DFT results

r2SCAN + SOC gives electrons in the conduction band of Pb5I2F8 [No. 160] a S (300 K, doping 1e+18 cm⁻³) of -628 μV/K, a S (300 K, doping 1e+19 cm⁻³) of -430 μV/K, a S (300 K, doping 1e+20 cm⁻³) of -232 μV/K and a S (300 K, doping 1e+21 cm⁻³) of -43 μV/K.

DFT-r2SCAN predicts that Ta4GaC3 [P63/mmc] has a shortest Ta–C bond length of 2.17 Å and a shortest Ta–Ga bond length of 2.82 Å.

DFT-HSE06 predicts that tristrontium aluminate [No. 139] (remark: without LO-TO splitting) has a highest optical phonon frequency at Γ of 747 cm⁻¹.

PET-OMat-S (machine-learned potential) predicts that InB3N4 [No. 215] (under an applied pressure of 6 GPa) has an atomic volume of 8.0 Å^3/atom.

DFT-r2SCAN predicts that HfPdAs [No. 189] has a phonon cutoff energy of 30 meV.

DFT-HSE06 predicts that (H3O)Cl [No. 160] has a calculated smallest direct gap of 6.82 eV and a calculated band-gap energy (incl. SOC) of 6.81 eV.

DFT-r2SCAN predicts that ScB12C2 [Imma] has a Sc 3d PDOS at EF (states/eV/Sc atom) of 0.60, a B 2p PDOS at EF (states/eV/B atom) of 0.026 and a C 2p PDOS at EF (states/eV/C atom) of 0.014.

DFT-r2SCAN predicts that CaLa3Mg5 [No. 6] has a magnetic moment of 0.00 Bohr magnetons per atom.

When GeO2 (P42/mnm) is measured, the electronic permittivity is 4.1 (in the basal plane). When GeO2 (amorphous) is measured, the refractive index is 1.607 (at 589 nm). When GeO2 (hexagonal, P3121) is measured, the size of the birefringence is 0.04. r2SCAN shifted to the HSE06 gap predicts that GeO2 [Pna21] has a RI (long-wavelength limit) of 1.61, a high-frequency dielectric constant ε∞ of 2.60, an index of refraction n for 589 nm light of 1.63, an optical birefringence (λ → ∞) of 0.020, a Δn at 589 nm of 0.020 and an Abbe number of 52.

DFT-r2SCAN predicts that Ba2TiO3(TeO3) [No. 146] (remark: without LO-TO splitting) has a highest optical phonon frequency at Γ of 782 cm⁻¹.

DFT-r2SCAN gives Zr2Al [I4/mcm] a principal EFG component Vzz at the Zr site of 9.06 ×10²¹ V/m², a (Vxx − Vyy)/Vzz at the Zr site of 0.15, a modulus of the zirconium nuclear quadrupole coupling e²Qq/h of 38.6 MHz, a position of the highest-frequency peak in the zirconium NQR spectrum of 11.5 MHz, a principal EFG component Vzz at the Al site of 1.52 ×10²¹ V/m² and a (Vxx − Vyy)/Vzz at the Al site of 0.00.

HSE06 + SOC gives hole-type charge carriers in CdAl4P4Se [No. 160] a maximum PF/τ at 600 K of 15 ×10¹⁰ W/(m K² s) and a maximum PF/τ at 900 K of 30 ×10¹⁰ W/(m K² s).

Boltzmann equation in r2SCAN+rVV10, with As's mass set to 10.8 gives Cu3AsS4 [I-42m] (temperature: 300, mass of: As, mass: 10.8) (remark: without scattering by electrons) an average lattice thermal conductivity at 300 K (BTE, r2SCAN) with the atomic mass of one element changed of 5.68 W m-1 K-1, a phonon thermal conductivity κph in the highest-κ direction at 300 K, from the Boltzmann equation with r2SCAN and a modified mass for one element of 5.92 W m-1 K-1, a lattice thermal conductivity along the least conductive direction at 300 K (BTE, r2SCAN, one element's atomic mass modified) of 5.19 W m-1 K-1, a κL,max/κL,min at 300 K (r²SCAN, BTE, mass of one element modified) of 1.14, an isotopically pure average lattice thermal conductivity at 300 K (r2SCAN, BTE, one element's mass changed) of 5.70 W m-1 K-1 and a lattice thermal conductivity along the a axis at 300 K from the Boltzmann transport equation in r2SCAN with the atomic mass of one element changed of 5.92 W m-1 K-1.

DFT-r2SCAN predicts that YSc2Zr3N6 [No. 12] has a n(Y 4d) per atom summed over filled states of 1.7, a mean energy of the filled yttrium 4d states measured from the Fermi level of -4.14 eV, a n(Sc 3d) per atom summed over filled states of 1.5, a mean energy of the filled scandium 3d states measured from the Fermi level of -3.88 eV, a n(Zr 4d) per atom summed over filled states of 2.3 and a mean energy of the filled zirconium 4d states measured from the Fermi level of -4.33 eV.

DFT-r2SCAN gives Mn4CuTe8 [No. 216] an atomic volume of 26.7 Å^3/atom.

r2SCAN+rVV10 gives Cu2Te2Se5 [No. 12] a Φ_monolayer of 5.09 eV, a layer thickness d (between outermost atomic centres) of 6.28 Å, an interlayer d-spacing of the bulk of 8.77 Å and a shortest interlayer contact of 3.43 Å.

r2SCAN+U predicts that Mn5(AsO4)3Cl [P63/m] has a mean Bader basin volume V_Bader of Mn of 10.5 Å³, a mean Bader basin volume V_Bader of As of 7.6 Å³, a mean Bader basin volume V_Bader of O of 13.7 Å³ and a mean Bader basin volume V_Bader of Cl of 25.1 Å³.

DD-RSH-CAM gives In on Si's site in Ru2Si3 [Pbcn] (site 8d at 0.13 0.4 0.4) a (0/−1) acceptor level above the valence band of 0.00 eV and a (0/−1) acceptor level below the conduction band of 0.87 eV.

r2SCAN+U predicts that CaMnGeO4 [No. 62] has a Ca a-axis RMS displacement at 298 K of 0.076 Å, a b-axis RMS displacement of Ca at 298 K of 0.080 Å, a 298 K rms displacement ⟨u_c²⟩^(1/2) of calcium atoms of 0.084 Å, a Mn a-axis RMS displacement at 298 K of 0.099 Å, a b-axis RMS displacement of Mn at 298 K of 0.084 Å and a 298 K rms displacement ⟨u_c²⟩^(1/2) of manganese atoms of 0.080 Å.

DFT-r2SCAN predicts that the (010) surface of V7Ru8Ga7 [Cmmm] (remark: on (010), next to Ga) has a r2SCAN activation energy for H2O dissociation from the gas phase of 0.14 eV, an energy barrier for H2O dissociation from the molecularly adsorbed state (r²SCAN) of 0.42 eV, a r2SCAN TS energy for H2O dissociation relative to the gas-phase molecule and clean surface of 0.14 eV and a r2SCAN energy of H2O fragments coadsorbed on neighboring sites of -0.99 eV.

DFT-r2SCAN gives orthorhombic bismuth triborate a largest electro-optic tensor element rij of 7.89 pm/V, a largest EO figure of merit n³r of 69.9 pm/V and a maximum electro-optic figure of merit n³r/ε (ε along the field) of 2.61 pm/V.

r2SCAN, against HSE06's band edges predicts that an interstitial Na atom (Na(i)) in bismuth scandate [No. 161] has an EC − ED of 0.90 eV, a defect acceptor level above the valence band edge of 3.38 eV and a depth of the deepest CTL from the closest band edge of 0.90 eV.

r2SCAN+rVV10 gives Cs2LiCrS4 [No. 70] an atomic volume of 29.0 Å^3/atom.

optB86b-vdW predicts that Rb3O [No. 12] has a magnetic moment of 0.00 Bohr magnetons per atom.